DFT results

CoSb₂Ti₈ in C2/m
functional: r2SCAN meta-GGA
largest magnetic moment from the spin density integrated over an atomic sphere: 1.49 Bohr magnetons

MnSO3 in R-3
functional: r2SCAN+U
largest magnetic moment from the spin density integrated over an atomic sphere: 4.26 Bohr magnetons

Au₂Ti₅V in P-4m2
functional: r2SCAN meta-GGA
largest magnetic moment from the spin density integrated over an atomic sphere: 1.63 Bohr magnetons

CaCrO₇P₂ in P2₁/c
functional: r2SCAN+U
largest magnetic moment from the spin density integrated over an atomic sphere: 3.18 Bohr magnetons
relative energy of the lowest-lying non-altermagnetic spin structure (lowest altermagnet taken as zero): -5.0 meV per magnetic atom

LiPaS₄U₂ in P2/m
functional: r2SCAN meta-GGA
largest magnetic moment from the spin density integrated over an atomic sphere: 2.40 Bohr magnetons

MgMn₄Sn₆ in I-42m
functional: r2SCAN meta-GGA
largest magnetic moment from the spin density integrated over an atomic sphere: 3.17 Bohr magnetons
relative energy of the lowest-lying non-altermagnetic spin structure (lowest altermagnet taken as zero): -58 meV per magnetic atom

At₈Fe₃ in C2/m
functional: r2SCAN+rVV10
largest magnetic moment from the spin density integrated over an atomic sphere: 3.60 Bohr magnetons

Pd₉ScV₂ in P4/mmm
functional: r2SCAN meta-GGA
largest magnetic moment from the spin density integrated over an atomic sphere: 1.72 Bohr magnetons

Cu₃K₂O₁₂Se₄ in P-1
functional: r2SCAN+U
largest magnetic moment from the spin density integrated over an atomic sphere: 0.73 Bohr magnetons

CdK₃Np₂O₉ in P3m1
functional: r2SCAN+U
largest magnetic moment from the spin density integrated over an atomic sphere: 1.02 Bohr magnetons

SrAg2F6 in P21/m
functional: r2SCAN meta-GGA
largest magnetic moment from the spin density integrated over an atomic sphere: 0.52 Bohr magnetons

Mn₄Sc₂Si₅ in Ibam
functional: r2SCAN meta-GGA
largest magnetic moment from the spin density integrated over an atomic sphere: 2.74 Bohr magnetons
relative energy of the lowest-lying non-altermagnetic spin structure (lowest altermagnet taken as zero): -68 meV per magnetic atom

MnO2 in P42/m
functional: r2SCAN+U
largest magnetic moment from the spin density integrated over an atomic sphere: 2.70 Bohr magnetons
average spin splitting within 1 eV below the valence band maximum: 0.035 eV
avg. spin splitting (CBM to CBM + 1 eV): 0.024 eV
relative energy of the lowest-lying non-altermagnetic spin structure (lowest altermagnet taken as zero): 3.5 meV per magnetic atom
measured: MnO2 (P42/mnm): ordered moment 2.34 μB (for Mn)

FeIrScZr in F-43m
functional: r2SCAN meta-GGA
largest magnetic moment from the spin density integrated over an atomic sphere: 1.56 Bohr magnetons

AgNiO₈S₂ in C2/m
functional: r2SCAN+U
largest magnetic moment from the spin density integrated over an atomic sphere: 1.73 Bohr magnetons

LuFe6Sn6 in P6/mmm
functional: r2SCAN meta-GGA
largest magnetic moment from the spin density integrated over an atomic sphere: 2.71 Bohr magnetons
relative energy of the lowest-lying non-altermagnetic spin structure (lowest altermagnet taken as zero): -297 meV per magnetic atom

Ba₂MoO₆Ta in Fm-3m
functional: r2SCAN+U
largest magnetic moment from the spin density integrated over an atomic sphere: 1.68 Bohr magnetons

Co₁₆Sc₆Si₇ in Fm-3m
functional: r2SCAN meta-GGA
largest magnetic moment from the spin density integrated over an atomic sphere: 1.23 Bohr magnetons
relative energy of the lowest-lying non-altermagnetic spin structure (lowest altermagnet taken as zero): -45 meV per magnetic atom

NaO₅PTc in C2/c
functional: r2SCAN meta-GGA
largest magnetic moment from the spin density integrated over an atomic sphere: 1.39 Bohr magnetons
relative energy of the lowest-lying non-altermagnetic spin structure (lowest altermagnet taken as zero): -9.3 meV per magnetic atom

Fe₂P₂Sr in I4/mmm
functional: r2SCAN meta-GGA
largest magnetic moment from the spin density integrated over an atomic sphere: 2.43 Bohr magnetons

double perovskite EuO₆RuSr₂
functional: r2SCAN meta-GGA
largest magnetic moment from the spin density integrated over an atomic sphere: 5.91 Bohr magnetons
average spin splitting within 1 eV below the valence band maximum: 0.014 eV
avg. spin splitting (CBM to CBM + 1 eV): 0.007 eV
relative energy of the lowest-lying non-altermagnetic spin structure (lowest altermagnet taken as zero): 3.0 meV per magnetic atom

F₆IrMg in P312
functional: r2SCAN meta-GGA
largest magnetic moment from the spin density integrated over an atomic sphere: 0.51 Bohr magnetons

kaliochalcite (Cu₂H₃KO₁₀S₂)
functional: r2SCAN+U
largest magnetic moment from the spin density integrated over an atomic sphere: 0.75 Bohr magnetons
average spin splitting within 1 eV below the valence band maximum: 0.040 eV
avg. spin splitting (CBM to CBM + 1 eV): 0.009 eV
relative energy of the lowest-lying non-altermagnetic spin structure (lowest altermagnet taken as zero): 0.1 meV per magnetic atom

Al₅Co₆Fe in Cmmm
functional: r2SCAN meta-GGA
largest magnetic moment from the spin density integrated over an atomic sphere: 3.03 Bohr magnetons